{"compound": "rubidium chromium uranium oxide Rb2CrU3O12", "space_group": "R-3m", "method": "r2SCAN+U shifted to the HSE06 gap", "theoretical onset above band gap [eV]": 0.09, "onset of direct absorption at 10 per μm [eV]": 2.33, "direct absorption at 589 nm [per μm]": 0.00, "efficiency of an ideal solar cell 0.5 μm thick by direct absorption [%]": 18.2}
{"compound": "La2Pd2In intermetallic", "space_group": "P4/mbm", "method": "r2SCAN", "superconducting temperature at other mu star (0.10) [K]": 2.1, "superconducting temperature at other mu star (0.16) [K]": 0.88}
{"compound": "scandium yttrium bismuth oxide Sc6YBiO12", "space_group": "R-3", "method": "PBEsol", "elastic Debye temperature [K]": 512.2}
{"compound": "AlF3 (aluminum fluoride)", "space_group": "Im-3", "method": "r2SCAN", "gap slope with pressure [meV/GPa]": 121, "theoretical gap slope with log volume [eV]": -6.57, "theoretical least direct gap slope with log volume [eV]": -6.57, "hydrostatic bulk modulus [GPa]": 54.4, "experimental value": "AlF3 (R-3c): bulk modulus = 53.06 GPa (powder, 295 K, diamond-anvil X-ray diffraction)"}
{"compound": "MoP3O9 (molybdenum(III) metaphosphate)", "space_group": "Cc", "method": "r2SCAN+U", "magnetisation [T]": 0.20}
{"compound": "MnCu4Si2S7", "space_group": "C2", "method": "r2SCAN", "theoretical band gap [eV]": 1.6}
{"compound": "potassium copper zirconium sulfide KCuZrS3", "space_group": "Cmcm", "system": "F on the S site (F_S), Wyckoff position 8f (0, 0.38, 0.55)", "method": "r2SCAN with HSE06 band edges", "remark": "further charges may be stable", "unpaired electrons (charge +1)": 0.00, "unpaired electrons (charge 0)": 1}
{"compound": "CaTi2O5", "space_group": "Pbam", "system": "(111) surface, ending in Ca over 2 O, from the bulk band edges", "method": "HSE06", "surface electron affinity [eV]": 3.0}
{"compound": "SnCaSrBaO", "space_group": "Pmmm", "system": "superlattice with a 1 + 1 repeat", "method": "r2SCAN", "volume [Å³/atom]": 28}
{"compound": "CdPb2Se2Te", "space_group": "P-3m1", "method": "LDA", "energy of formation [eV/atom]": -0.4}
{"compound": "2H-tin disulfide", "method": "HSE06, corrected for spin-orbit coupling", "energy of formation [eV/atom]": -0.4, "experimental value": "formation enthalpy = -150 kJ/mol (298 K, thermochemical tables)"}
{"compound": "MgCd7O8", "space_group": "P3m1", "method": "Boltzmann equation in r2SCAN", "ratio of the best direction's lattice thermal conductivity to the worst's at 300 K by the Boltzmann equation in r2SCAN": 1.37, "lattice thermal conductivity in its worst direction at 300 K by the Boltzmann equation in r2SCAN [W/(m K)]": 5.65, "mean width of the phonons, as a share of their frequency, at 300 K by the Boltzmann equation in r2SCAN [%]": 1.52, "mean lattice thermal conductivity at 300 K by the Boltzmann equation in r2SCAN [W/(m K)]": 6.35, "mean lattice thermal conductivity in r2SCAN at 300 K in grains of 50 nm [W/(m K)]": 3.6}
{"compound": "magnesium niobium sulfide MgNb2S4", "space_group": "Pnnm", "system": "calculated at 600 K", "method": "r2SCAN", "median speed (heat carriers along the best direction) [km/s]": 2.8, "median lifetime (heat carriers along the best direction) [ps]": 5.4}
{"compound": "rubidium sodium thallium iodide RbNa3Tl2I6", "space_group": "C2/m", "method": "r2SCAN+rVV10", "electrons per atom (filled shells, Rb 4p)": 6.0, "band centre from the valence band top (filled shells, Rb 4p) [eV]": -10.19, "electrons per atom (filled shells, Tl 6s)": 2.0, "band centre from the valence band top (filled shells, Tl 6s) [eV]": -4.04, "electrons per atom (filled shells, Tl 6p)": 0.9, "electrons per atom (filled shells, I 5p)": 5.6}
{"compound": "copper hafnium sulfide Cu4HfS4", "space_group": "I-42m", "method": "r2SCAN", "electron Frohlich coupling": 0.367, "electron polaron binding [meV]": 10, "electron polaron mass [m_e]": 0.56, "hole Frohlich coupling": 0.757, "hole polaron binding [meV]": 21, "hole polaron mass [m_e]": 3.2}
{"compound": "nickel palladium boride Ni2Pd6B", "space_group": "Fm-3m", "method": "r2SCAN", "lead of parallel spins over the best other order [meV per magnetic atom]": -96}
{"compound": "AgAuTe2S2", "space_group": "P2/c", "method": "r2SCAN+rVV10", "elastic constant (C11) [GPa]": 66.6, "elastic constant (C12) [GPa]": 29.8, "elastic constant (C13) [GPa]": 43.5, "elastic constant (C22) [GPa]": 47.2, "elastic constant (C23) [GPa]": 34.5, "elastic constant (C33) [GPa]": 93.6}
{"compound": "KHgI3 (potassium triiodomercurate)", "space_group": "Pna21", "method": "r2SCAN+rVV10", "isochoric specific heat at 298 K [J/(g K)]": 0.198}
{"compound": "Mg9Ge2S8", "space_group": "R3m", "system": "neutral S vacancy defect (Vac_S), sulfur chemical potential at its upper limit", "method": "r2SCAN", "defect formation energy [eV]": 4.5}
{"compound": "CaLaAuCd intermetallic", "space_group": "F-43m", "method": "PBEsol", "density [g/cm³]": 7.834, "mean distance to the nearest neighbour [Å]": 3.227, "lattice constant a [Å]": 7.454, "mean distance from the Cd site to its 8 nearest neighbours [Å]": 3.227}
{"compound": "hexagonal Y5Si3 (10-10)/cubic La2Hf2O7 (110)", "method": "r2SCAN+rVV10", "shortest distance across [Å]": 2.13, "interface dipole [eV]": 0.69}
{"compound": "AlRuO4", "space_group": "P21/c", "method": "GW (G₀W₀@r2SCAN)", "quasiparticle weight at valence top": 0.67, "quasiparticle weight at conduction bottom": 0.68}
{"compound": "Y2Rh3Au intermetallic", "space_group": "R-3m", "method": "r2SCAN", "electrons per atom (filled shells, Y 4d)": 2.0, "band centre from the Fermi level (filled shells, Y 4d) [eV]": -2.62, "electrons per atom (filled shells, Rh 4d)": 8.4, "band centre from the Fermi level (filled shells, Rh 4d) [eV]": -2.43, "electrons per atom (filled shells, Au 5d)": 9.5, "band centre from the Fermi level (filled shells, Au 5d) [eV]": -5.54}
{"compound": "ZrSe2S", "space_group": "P21/m", "method": "r2SCAN+rVV10", "exfoliation energy [meV/Å²]": 18.5, "exfoliation energy [meV/atom]": 46, "exfoliation energy from a better stacking [meV/Å²]": 20.4, "layer ionisation energy [eV]": 5.54, "layer electron affinity [eV]": 4.58}